DFT results

AgTaO3 in R3c by DFT (r2SCAN) => cohesive energy per atom 6.10 eV/atom
α-Zn3P2 by DFT (r2SCAN) => volume 18 Å^3/atom [experiment: volume = 18.59 Å³/atom (diffraction)]
orthorhombic SiP2 in Pbam, no. 55, point defect Vac_P, site 4g at 0.17 0.3 0, in the growth that favours it most by r2SCAN+rVV10 with HSE06 band edges (remark: further charges may be stable) => defect formation enthalpy with the Fermi energy at midgap 2.62 eV
Zn2TiO4 in Fd-3m, holes by HSE06 + SOC => maximum S²σ/τ at 300 K 15 ×10¹⁰ W/(m K² s), maximum S²σ/τ at 600 K 47 ×10¹⁰ W/(m K² s), maximum S²σ/τ at 900 K 66 ×10¹⁰ W/(m K² s)
tetragonal AgZnVO4 in I-4, Nd on the Ag site by r2SCAN with HSE06 band edges (remark: further charges may be stable; 4f levels left out) => trap level E_t − E_v (2+/1+) 2.30 eV, trap depth E_c − E_t (2+/1+) 1.46 eV, trap level E_t − E_v (1+/0) 2.79 eV, trap depth E_c − E_t (1+/0) 0.98 eV
Cs4RbKSb2 in P-6m2 by r2SCAN+rVV10 => m_e* 0.22 m_0
a-Hf0.6Al0.2Zr0.14Si0.06O0.778N0.748 by r2SCAN+rVV10 (remark: a learned potential made the glass) => electronic dielectric constant ε_el 5.48, static relative permittivity 22.2
CrVO4-type InPO4, point defect C_O, site 8f at 0 0.25 0.06 by r2SCAN with HSE06 band edges => trap level E_t − E_v (2+/1+) 1.64 eV, trap depth E_c − E_t (2+/1+) 2.82 eV, trap level E_t − E_v (1−/2−) 4.12 eV, trap depth E_c − E_t (1−/2−) 0.35 eV
CsBr2F11 in I4/mcm, no. 140 by DFT (r2SCAN) => average Bader charge of Cs 0.98 e, average Bader charge of Br 2.50 e, average Bader charge of F -0.54 e
yttrium copper telluride Y2CuTe in Cmcm, no. 63 by DFT (r2SCAN) => theoretical band gap 0.0 eV
chalcopyrite AgGaS2 in I-42d, no. 122, point defect F_S by hybrid DFT (HSE06) => trap level E_t − E_v (1+/1−) 1.88 eV, trap depth E_c − E_t (1+/1−) 0.37 eV
CsMnP in P4/nmm, at 600 K by r2SCAN+rVV10 => median group velocity of heat-carrying phonons along the direction of lowest thermal conductivity 0.89 km s⁻¹, median relaxation time of heat-carrying phonons along the lowest-κ direction 9.2 ps
barium magnesium antimonide Ba2MgSb2 in Cmc21, no. 36 by r2SCAN+rVV10 => theoretical band gap 1.0 eV
tantalum cobalt germanide TaCoGe in Pnma, no. 62 by DFT (r2SCAN) => ρλ along the worst axis 83.1 ×10⁻¹⁶ Ω m²
titanium tantalum carbide TiTa3C2 in C2/m, no. 12 by rev-vdW-DF2 => electronic DOS in a window of about ±0.4 eV centered on the Fermi energy 0.560 states/eV per atom
B1 ScN by hybrid DFT (HSE06) => formation energy per atom -2.1 eV/atom [experiment: formation enthalpy = -313.8 kJ/mol (298.15 K)]
BiSb7Te12 in C2/m, no. 12, point defect Pb_Bi, in the growth that favours it most by r2SCAN+rVV10 with HSE06 band edges => defect formation enthalpy with the Fermi energy at midgap -0.24 eV
CdI2-type PdTe2 (0001)/triclinic HfZrO4 (101) [baddeleyite (-101)] by r2SCAN+rVV10 (remark: this method failed a lab check: work of separation) => work of separation 0.51 J m⁻²
Ca3Mn2Si3O12 in I41/a, no. 88, at 600 K by r2SCAN+U => 100 × F_cubic/F_harmonic at classical thermal displacements 20, percentage contribution of four-phonon processes to the scattering of heat-carrying phonons 9, percentage of κ_lat carried by phonon coherences 60
CdI2-type PtO2 by r2SCAN+rVV10 and r2SCAN => mean energy of the longitudinal polar phonons 79 meV
beta-SrCN2, point defect Li_i, in the growth that favours it most by r2SCAN with HSE06 band edges (remark: further charges may be stable) => formation energy at the VBM for charge state +1 -2.58 eV, formation energy at the VBM for charge state -1 5.08 eV
CuGa3As2Se2 in P-4m2, no. 115, at 600 K by DFT (r2SCAN) => frequency at 50% cumulative lattice thermal conductivity 38 1/cm, frequency at 90% cumulative lattice thermal conductivity 96 1/cm
RbKSiTe3 in P-1, no. 2 by r2SCAN+rVV10 => energy above the hull (EAH) 14 meV atom⁻¹, E_coh 3.13 eV/atom, crystallographic density D_x 3.84 g/cm^3, SOC-corrected formation energy -0.778 eV/atom
lanthanum palladium gold germanide LaPdAuGe2 in P4/nmm, no. 129 by DFT (r2SCAN) => NN Pd–Ge separation 2.46 Å, NN Au–Ge separation 2.66 Å, NN La–Ge separation 3.33 Å